crystal & symmetry & system & experimental value & functional & result \\
\hline
Y2CuSn6 & Cmmm & - & - & r²SCAN & crystal density 7.12 g/cm³; energy above the convex hull of competing phases 21 meV/atom; cohesive energy 3.94 eV atom⁻¹; electronic density of states at the Fermi level N(E$_F$) 0.29 per eV per atom \\
ScBr2I & C2/m & +2.4% biaxial strain in the (001) plane & - & r2SCAN+D3(BJ) & theoretical lowest direct bandgap 3.018 eV \\
Rb2SCl4IBr & I4mm & - & - & HSE06 & heat of formation -0.92 eV atom⁻¹ \\
Ta$_{12}$MoO$_{33}$ & No. 5 & - & - & r²SCAN & shear elastic modulus 79.4 GPa; E-modulus 209 GPa; negative ratio of transverse to axial strain 0.32; crystal density 7.31 g/cm³; K 189 GPa; elastic anisotropy index Aᵁ 1.3 \\
tetragonal AgTaF$_6$(001)/rhombohedral Al$_2$O$_3$(01$\bar{1}$2) & - & - & - & r2SCAN+rVV10 with HSE06 band edges & barrier height for holes going from the film to the substrate -1.49 eV; barrier height for electrons going from the substrate to the film -4.49 eV \\
rock-salt YSe & No. 225 & +0.8% [001] uniaxial strain & unstrained YSe (Fm-3m): band gap 0 eV (a metal, no gap) & HSE06 & theoretical electronic band gap 0.00 eV \\
IrIn31Sb32 & Cm & - & - & HSE06 & theoretical electronic band gap 0.00 eV \\
Ca$_6$Bi$_2$AsP & No. 14 & vacancy on the P sublattice (V$_\text{P}$), defect formation energy minimized over growth conditions & - & r2SCAN+rVV10 with HSE06 band edges & formation energy at the VBM for charge state +3 0.49 eV; formation energy at the VBM for charge state +2 0.25 eV; formation energy at the VBM for charge state +1 0.79 eV; formation energy at the VBM for charge state 0 2.15 eV \\
ZnGeTeO$_6$ & No. 163 & - & - & r²SCAN & mean atoms-in-molecules (AIM) charge on Zn 1.47 e; mean atoms-in-molecules (AIM) charge on Ge 2.54 e; mean atoms-in-molecules (AIM) charge on Te 3.44 e; mean atoms-in-molecules (AIM) charge on O -1.24 e \\
ZnMn$_2$Se$_4$(111) surface & No. 227 & top layer half a layer of Mn, then Zn & - & r²SCAN & on-site magnetic moment μ of the outermost Mn atoms 4.21 Bohr magnetons \\
PdSe2 & Pa-3 & - & PdSe2 (Pbca): volume 21.20 Å³/atom (diffraction) & HSE06 & average volume per atom 19.9 Å³/atom \\
La$_4$Au$_2$O & No. 64 & - & - & r²SCAN & lanthanum 5d density of states at the Fermi energy per eV per lanthanum atom 1.09; lanthanum 4f density of states at the Fermi energy per eV per lanthanum atom 0.11; gold 5d density of states at the Fermi energy per eV per gold atom 0.098; oxygen 2p density of states at the Fermi energy per eV per oxygen atom 0.035 \\
Ti$_5$Te$_4$ & No. 87 & - & - & SOGGA & density of states within about 0.4 eV of the Fermi energy 0.907 states/eV per atom \\
BaVO$_2$(PO$_4$) & No. 14 & temp. 300 K & - & r²SCAN & frequency at 50% cumulative lattice thermal conductivity for 100 nm grains 51 cm^-1; frequency at 90% cumulative lattice thermal conductivity for 100 nm grains 211 cm^-1 \\
Ti3TaC & C2/m & F substituting for C, 1 in 6 & - & r²SCAN & substitutional energy -1.84 eV \\
cubic Cs$_2$SnCl$_6$(100) with a HfO$_2$(010) [Pbca] overlayer & - & - & - & r2SCAN+rVV10 & W$_{sep}$ 0.278 J/m2; smallest cross-interface atomic separation 2.77 Å; dipole-induced potential shift at the interface 2.27 eV \\